DFT results

Crystal; Symmetry; Functional; Remark; Result; experiment
BaHf4S8; R-3m; r²SCAN+rVV10; -; electronic density of states at the Fermi level N(E_F) 0.32 per eV per atom; -
TiCo2Si; Fm-3m; vdW-DF-cx; doubtful: it includes the strain energy of another functional's geometry; E_form -0.7 eV/atom; formation enthalpy = -245.6 kJ/mol (powder, 298 K, high-temperature direct synthesis calorimetry)
CaLa2SnO6; R-3; r²SCANh; without LO-TO splitting; highest phonon wavenumber at q = 0 (without LO–TO splitting) 663 1/cm; -
Ca4NF5; Immm, No. 71; r²SCAN; -; r2SCAN band gap before spin-orbit correction 2.77 eV; -
SrCaAl4; F-43m, No. 216; r²SCAN; -; "second-order elastic constant C11 110 GPa; second-order elastic constant C12 28.7 GPa; second-order elastic constant C44 42.7 GPa"; -
KRb2Nb3O9; P3m1; PET-MAD-S 1.6 (machine-learned potential); -; bulk modulus K 95 GPa; -
Mg5PdAu6; Immm, No. 71; r²SCAN; -; ρλ along the worst axis 12.8 ×10⁻¹⁶ Ω m²; -
VFe2Pt2; C2/m, No. 12; r²SCAN; -; "fractional change in magnetic moment per fractional change in volume 0.90; B 193 GPa"; -